Computed values

crystal	space group	system	method	remark	result	observed
barium iron iridium phosphide BaFeIrP2	I-4m2, no. 119	-	r2SCAN	-	density 7.58 g/cm³	-
BaZn2(AsO4)2	P21/c	Mo on As's site, site 4e at 0.45 0.7 0.07, in the growth that favours it most	r²SCAN with HSE06 band edges	-	formation energy with Fermi level at valence band top (charge +1) -2.62 eV; formation energy with Fermi level at valence band top (charge 0) 1.66 eV; formation energy with Fermi level at valence band top (charge -1) 6.92 eV	-
Cu2CdGeS2Te2	Ama2	+0.8% biaxial strain in the (100) plane	r2SCAN	-	volume 24.3 Å³ per atom	-
Ga3TeSe2	Cm	-1% biaxial strain in the (001) plane	r²SCAN+D3(BJ)	-	longest distance from Te to its first shell of neighbours 2.654 Å; strain normal to the (001) plane 0.315 %	-
rhombohedral YOF(0001) covered by orthorhombic Ru5Si3(010)	-	-	r²SCAN+rVV10	this method failed a lab check: work of separation	work of separation 0.59 J/m²	-
Tl2SnTeO6	P-31c, no. 163	-	r²SCAN+rVV10 shifted to the HSE06 gap	-	refractive index at 589 nm (across c) 2.20; refractive index at 589 nm (along c) 2.15	-
Sc2Ta2BC2	P1, no. 1	-	HSE06	-	volume 14.0 Å³ per atom	-
hexagonal GST124	-	-	r²SCAN + SOC	The undoped crystal's own electrons and holes change the coefficient by 10 μV/K or more up to 10¹⁸ per cm³ at 300 K, up to 10¹⁹ at 600 K and up to 10²⁰ at 900 K, and the second set's often at heavier doping and lower temperature too. Those values hang on the gap, and on giving electrons and holes the same relaxation time. r2SCAN usually makes a gap too narrow. HSE06 gives these bands a gap of 0.21 eV	undoped Seebeck coefficient (a, 300 K) 19 μV/K; undoped Seebeck coefficient (a, 600 K) 39 μV/K; undoped Seebeck coefficient (a, 900 K) 26 μV/K; undoped Seebeck coefficient (c, 300 K) 44 μV/K; undoped Seebeck coefficient (c, 600 K) 213 μV/K; undoped Seebeck coefficient (c, 900 K) 165 μV/K	-
La-Mg-Co-Al compound LaMgCoAl2	P4/mmm, no. 123	-	r2SCAN	-	colour CIELAB (L*) 76; colour CIELAB (a*) -2; colour CIELAB (b*) 2; colour CIELAB (C*) 3	-
barium lanthanum niobium oxide Ba2LaNbO6	R-3, no. 148	-	r2SCAN	-	volume 16.2 Å³ per atom	Ba2LaNbO6 (C2/m): volume 16.10 Å³/atom (diffraction)
GeS on PtSSe	-	-	r²SCAN+rVV10 with HSE06 band edges	this method failed a lab check: barrier for holes	hole barrier from the lower sheet into the upper -0.442 eV	-
ZnIn2Ga2As4Te	R3m	-	r²SCAN+rVV10	-	bulk modulus 62 GPa	-
cesium lithium iodide CsLiI2	P4/nmm, no. 129	ε_[001] = +1.5%, uniaxial	evGW0@r²SCAN	-	theoretical smallest direct gap 6.309 eV	-
potassium erbium yttrium telluride K2ErYTe4	P2/m, no. 10	-	r²SCAN+rVV10	4f levels left out	energy above hull 0.0 meV/atom; density 5.07 g/cm³; formation energy with spin-orbit coupling -1.638 eV/atom	-
yttrium nickel rhodium oxide Y2NiRhO6	P21/c, no. 14	at T = 300 K	r²SCAN+U	-	median free path (heat carriers) 38 nm; median speed (heat carriers) 3.1 km/s; median lifetime (heat carriers) 8.5 ps	-
silver gallium telluride (AgGaTe2)	I-42d, no. 122	-	HSE06	-	lattice constant a 6.380 Å; lattice constant c 12.14 Å; density 5.817 g/cm³; mean distance to the nearest neighbour 2.682 Å; shortest distance from Te to its first shell of neighbours 2.642 Å; longest distance from Te to its first shell of neighbours 2.799 Å	a = 6.29, c = 11.95 Å (experiment), density 6.08 g/cm³ (chalcopyrite, 298 K)